Simulation summary

PBE0 run on wurtzite zinc oxide, V(Zn) center finished: (+/0) thermodynamic transition level above the valence band edge = 0.71 eV, (0/-) thermodynamic transition level above the valence band edge = 1.11 eV, (-/2-) thermodynamic transition level above the valence band edge = 1.47 eV
r2SCAN run on Bi2CdO2Se2 (space group P42/nmc) finished: average electron effective mass = 0.28 mₑ
r2SCAN run on thallium copper zirconium selenide (TlCuZrSe3) (space group No. 63) finished: average electron effective mass = 0.70 mₑ
r2SCAN run on GaZn3YBaO7 (space group No. 186) finished: V_zz(Zn) = -4.60 ×10²¹ V/m², zinc electric field gradient (EFG) asymmetry parameter = 0.50, absolute value of eQV_zz/h at the zinc nucleus = 13.6 MHz, highest-frequency Zn NQR line = 3.90 MHz, V_zz(Ga) = 2.10 ×10²¹ V/m², gallium electric field gradient (EFG) asymmetry parameter = 0.00
r²SCAN + spin-orbit coupling run on titanium(IV) carbonate (Ti(CO3)2) (space group No. 14), CB electrons finished: maximum PF/τ at room temperature = 4.1 ×10¹⁰ W/(m K² s), maximum PF/τ at 600 K = 11 ×10¹⁰ W/(m K² s), maximum PF/τ at 900 K = 18 ×10¹⁰ W/(m K² s)
r2SCAN run on Ca2NiPdZn (space group Imm2) finished: product of resistivity and electron mean free path along the least favourable axis = 17.7 ×10⁻¹⁶ Ω m²
r2SCAN run on scandium magnesium indium carbide (Sc2MgInC) (space group No. 123) finished: theoretical band-gap energy = 0.00 eV
HSE06 run on scandium indium iridium oxide (ScInIrO6) (space group No. 163) finished: theoretical band-gap energy = 1.70 eV
HSE06 run on lithium tantalum oxide (Li7TaO6) (space group No. 146), F(O) center, site 9b at 0.05 0.68 0.09 finished: (+/0) thermodynamic transition level above the valence band edge = 5.17 eV, (+/0) thermodynamic transition level below the conduction band edge = 0.93 eV
r2SCAN run on strontium rhodium germanide (SrRh2Ge2) (space group No. 139) finished: V_zz(Sr) = -5.18 ×10²¹ V/m², strontium electric field gradient (EFG) asymmetry parameter = 0.00, absolute value of eQV_zz/h at the strontium nucleus = 38.2 MHz, highest-frequency Sr NQR line = 6.36 MHz, V_zz(Rh) = -0.80 ×10²¹ V/m², rhodium electric field gradient (EFG) asymmetry parameter = 0.00
r2SCAN run on Li3GaN2 (space group Ia-3), -1% biaxial strain in the (110) plane finished: average electron effective mass = 0.35 mₑ
isotropic Eliashberg theory in r²SCAN run on yttrium monoxide (YO) (space group No. 166) finished: r2SCAN-based isotropic Migdal–Eliashberg critical temperature corrected for spin-orbit interaction where applicable = 0.0 K
r2SCAN run on La-Ni-Au compound LaNiAu2 (space group No. 63) finished: formation energy per atom = -0.62 eV per atom
r2SCAN run on TlUSbO6 (space group Imma) finished: ⟨q_Bader⟩(Tl) = 0.85 e, ⟨q_Bader⟩(U) = 3.06 e, ⟨q_Bader⟩(Sb) = 3.12 e, ⟨q_Bader⟩(O) = -1.17 e
r2SCAN run on barium magnesium germanide (BaMgGe) (space group No. 194) finished: ⟨q_Bader⟩(Ba) = 1.22 e, ⟨q_Bader⟩(Mg) = 1.34 e, ⟨q_Bader⟩(Ge) = -2.56 e
r2SCAN run on zirconium diselenide (ZrSe2) (space group No. 11) finished: occupation n_4d per Zr atom = 2.6, occupation n_4p per Se atom = 4.5, centre of gravity of the occupied Se 4p states with respect to the top of the valence band = -2.63 eV
r2SCAN run on Nd-Ni-Ga compound Nd3NiGa10 (space group No. 47) finished: real part of the dielectric constant at a wavelength of 633 nm = 4.6, imaginary permittivity ε″ at 633 nm = 27
r²SCAN+rVV10 run on strontium zinc arsenide (Sr2ZnAs2) (space group No. 187) finished: 450 nm reflectance = 36 %, 550 nm reflectance = 34 %, 633 nm reflectance = 35 %, 650 nm reflectance = 35 %
r²SCAN and r²SCAN+rVV10 run on SnP2O6F2 (space group P-3) finished: high-frequency dielectric constant ε_∞ = 2.44, ε_ion = 2.39, refr. index = 1.56, birefringence = 0.085, below-gap reflectance = 0.048, electronic polarisability = 11.2 Å³ per formula unit
PET-OMAD-S (machine-learned potential) run on Sc-Au-In-Sn compound Sc8Au6InSn (space group No. 12) finished: volume = 19.6 Å^3/atom
HSE06 run on zircon-type lutetium arsenate finished: theoretical band-gap energy = 5.98 eV
r2SCAN run on B2 AlIr (space group No. 221) finished: unit-cell parameter a = 2.994 Å, ρ = 13.56 g cm⁻³, average distance from each atom to its closest neighbor = 2.593 Å, minimum distance from Ir to its nearest neighbors = 2.593 Å, maximum first-shell Ir–neighbour separation r_max = 2.593 Å; vs measured: a = 2.987 Å, density 13.709 g/cm³ (X-ray)
r²SCAN shifted to the HSE06 gap run on Na3PS3 (space group No. 198) finished: static refractive index n(0) = 2.06, high-frequency dielectric constant ε_∞ = 4.24, RI at 589 nm = 2.15, Abbe number (ν_d) = 15, direct absorption onset at α = 1 μm⁻¹ = 3.59 eV, theoretical onset–gap separation (E_onset − E_gap) = 0.15 eV
r2SCAN run on ZrRu2/diamond(111) contact finished: interfacial energy = 2.96 J m⁻²